Calculated properties

Bi2SrO4 in C2/m / r2SCAN+rVV10 (remark: without LO-TO splitting) / top zone-centre optical mode: 677 1/cm
AlPd2Fe2 in R-3m, in the Fe2Co2Al lattice / r2SCAN (remark: without LO-TO splitting) / top zone-centre optical mode: 393 1/cm
Ba2SeS6 in P-1 / r2SCAN+rVV10 (remark: without LO-TO splitting) / top zone-centre optical mode: 477 1/cm
A15 HgTi3 / HSE06 (remark: without LO-TO splitting) / top zone-centre optical mode: 352 1/cm
silicon carbide (SiC) in Pnnm, at p = 9 GPa / r2SCAN (remark: without LO-TO splitting) / top zone-centre optical mode: 963 1/cm; vs observed: SiC (3-layer polytype, F-43m) at ambient pressure: highest zone-centre phonon = 795 cm⁻¹ (Raman)
HfZnCu2S4 in I-42m / r2SCAN (remark: without LO-TO splitting) / top zone-centre optical mode: 373 1/cm
PdF2 in Pa-3 / r2SCAN (remark: without LO-TO splitting) / top zone-centre optical mode: 386 1/cm
TiMnSr4O8 in Cmmm / r2SCAN+U (remark: without LO-TO splitting) / top zone-centre optical mode: 803 1/cm
Sn3ZnMg2O6 in Cm / MACE-MPA-0 (machine-learned potential) (remark: without LO-TO splitting) / top zone-centre optical mode: 520 1/cm
PtCoLa2Ge4 in Amm2 / PBEsol (remark: without LO-TO splitting) / top zone-centre optical mode: 275 1/cm
PdInF6 in P-1 / r2SCAN (remark: without LO-TO splitting) / top zone-centre optical mode: 582 1/cm
wurtzite AlN in P63mc, -0.5% uniaxial strain along [0001] / PET-OMat-S (machine-learned potential) (remark: without LO-TO splitting) / top zone-centre optical mode: 712 1/cm; vs observed: AlN (F-43m): highest zone-centre phonon = 646 cm⁻¹ (film, infrared spectroscopic ellipsometry)
TlNaS2 in R-3m / r2SCAN (remark: without LO-TO splitting) / top zone-centre optical mode: 263 1/cm
AlBN2 in R3m, (0001)-plane biaxial strain: +2% / r2SCAN (remark: without LO-TO splitting) / top zone-centre optical mode: 1022 1/cm
β-copper pyrovanadate / r2SCAN (remark: without LO-TO splitting) / top zone-centre optical mode: 967 1/cm
ZnSnO2 in C2/m / r2SCAN (remark: without LO-TO splitting) / top zone-centre optical mode: 591 1/cm